Crystal	Space group	Case	Theory	Average volume per atom [Å³ per atom]	measured
In2AlN3	I-4m2	-	rSCAN	13.6	-
Ti2Co2NiSi4	P3m1	-	DFT (PBEsol)	13.7	-
Mg2Ge3O10H4	P1	-	DFT (r2SCAN)	8.2	-
Nb2ZrO6F2	Cmm2	-	DFT (r2SCAN)	15.2	-
Cs2ScInF6	Fm-3m	-	DFT (r2SCAN)	20.2	-
Al3AuLi2	P3m1	-	DFT (PBEsol)	15.6	-
magnesium silicide (Mg2Si)	Fm-3m	biaxially strained by -0.75% in the (001) plane	DFT (LDA)	20.2	unstrained Mg2Si (Fm-3m): volume = 21.22 Å³/atom (diffraction)
Ir2Na5HF12	P1	-	DFT (r2SCAN)	12.8	-
In3Cu2Ba	P6/mmm	-	DFT (PBEsol)	22.4	-
B1 sodium iodide	-	under 1.5 GPa pressure	DFT (PBEsol)	30.4	NaI (Fm-3m) at ambient pressure: volume = 33.90 Å³/atom (diffraction)
Be2C	Fm-3m	-	DFT (r2SCAN)	6.8	volume = 6.77 Å³/atom (diffraction)
LiF	Fm-3m	at 3 GPa	PET-OMAD-S (machine-learned potential)	7.7	LiF (Fm-3m) at ambient pressure: volume = 8.17 Å³/atom (diffraction)